Computed values

DFT-r2SCAN predicts that Al$_2$B$_5$N$_6$P (space group R3m) (-1.5% isotropic strain within the (0001) plane) has a calculated E$_{gap}$ of 0.00 eV. DFT-PBEsol gives Nb$_2$RuAg (space group P4/mmm) (cell parameters taken from Nb$_2$RuNi) (remark: without LO-TO splitting) a highest phonon wavenumber at q = 0 (without LO–TO splitting) of 286 cm⁻¹. PBEsol, from the Fermi surface predicts that MgTa$_7$O$_{12}$ (space group R3) has a ⟨ħω_p⟩ of 0.86 eV. DFT-HSE06 predicts that K$_3$USb$_3$Se$_8$ (space group R$\bar{3}$m) has a calculated E$_{gap}$ of 1.52 eV. r2SCAN+rVV10 gives BaAlCl$_5$ (space group C2/c) an absolute value of the nuclear quadrupole coupling constant of aluminum of 0.847 MHz and a highest NQR transition frequency for Al of 0.247 MHz. DFT-r2SCAN gives Rb$_5$EuMo$_4$O$_{16}$ (space group P2/m) an effective mass of holes at an angle of 9° to [101] of 3.6 mₑ and an effective mass of holes at an angle of 3° to [10$\bar{1}$] of 11 mₑ. SCAN predicts that ordered MgSe$_{0.125}$Te$_{0.875}$ (space group Pmm2) (+4.5% [010] uniaxial strain) has a m$_h$* (harmonic average over directions) of 0.476 mₑ, a ΔE vs. the undeformed cell of 7.364 meV per atom and a uniaxial stress σ (positive in tension) of 1.610 GPa. r2SCAN+U gives La$_2$CuRuO$_6$ (space group P$\bar{1}$) a La 5d electron count per atom (filled states) of 1.1, an occupied La 5d band centre relative to the VBM of -4.36 eV, a La 4f electron count per atom (filled states) of 0.2, an occupied La 4f band centre relative to the VBM of -3.43 eV, a Cu 3d electron count per atom (filled states) of 9.3 and an occupied Cu 3d band centre relative to the VBM of -4.23 eV. DFT-r2SCAN gives Co3Ir2 (space group C2/m) an unscreened plasma energy of the conduction electrons of 5.31 eV, a minimum unscreened ħω_p over polarizations of 4.81 eV, a −ε$_1$/ε$_2$ at 633 nm of 0.13, a solar energy absorption of an opaque layer of 31 %, a visible light transmittance of a 10 nm film of 13 % and a width of the hyperbolic frequency range of 0.00 eV. DFT-HSE06 gives merenskyite (palladium ditelluride) a lowest zone-center optical phonon frequency (negative if imaginary) of 63.64 cm⁻¹. When SbTeI (C2/m) is measured, a = 13.698, b = 4.229, c = 9.191 Å (monoclinic, single crystal, single-crystal XRD, on the paper's own axes). r2SCAN+D4 predicts that antimony telluroiodide (space group C2/m) has a unit cell dimension a of 13.987 Å, a length of lattice vector b of 4.263 Å, a cell parameter along the c axis of 9.434 Å and a beta of 129.30 deg. r2SCAN+rVV10 gives Mg3SnTe4 (space group I-42m) an E$_{hull}$ of 121 meV per atom, an energy of cohesion of 3.09 eV atom⁻¹, a mass per unit volume of 4.04 g cm⁻³ and an energy of formation including the spin-orbit interaction of -0.712 eV atom⁻¹.